HgPbO$_3$ (R32), +2% equibiaxial strain in (0001) by PBEsol -> computed band gap 0.00 eV
RbLuHfO$_4$ (Pmc2$_1$) by HSEsol -> computed band gap 5.60 eV
ordered Ba$_2$Cd$_{0.5}$Zn$_{0.5}$As$_2$ (I222) by HSE06 -> computed band gap 1.22 eV
ordered Ba$_{0.5}$Sr$_{0.5}$HfO$_3$ (Fm-3m) by LDA+U -> computed band gap 3.54 eV
InBN$_2$ (P-4m2) by HSE06 -> computed band gap 2.04 eV
zinc-blende BP (F-43m), -0.5% uniaxial strain along [111] by GFN1-xTB (tight binding) -> computed band gap 2.05 eV [experimental value: unstrained BP (zincblende, F-43m): band gap = 2.1 eV (300 K)]
GeSb2Se4, sheet, two layers, parallel, Se over Se by rev-vdW-DF2 -> computed band gap 0.00 eV
CaCd$_2$P$_2$ (P-3m1) by HSE06@PBE -> computed band gap 1.68 eV [experimental value: band gap = 1.58 eV (powder, photoluminescence)]
ordered CdS$_{0.5}$Se$_{0.5}$ (P3m1) by LDA -> computed band gap 0.56 eV
Lu$_2$YPt$_2$ (R-3) by r²SCAN -> computed band gap 0.00 eV
GaAl$_2$N$_3$ (I4/mmm), -0.75% equibiaxial strain in (100) by r²SCAN -> computed band gap 3.37 eV [experimental value: GaAl2N3 (alloy, P63mc): band gap = 4.87 eV (film, optical transmittance and reflectance)]
Ba$_3$O(CO$_4$) (Pnma) by DD-r2SCANH with spin-orbit coupling -> computed band gap 6.39 eV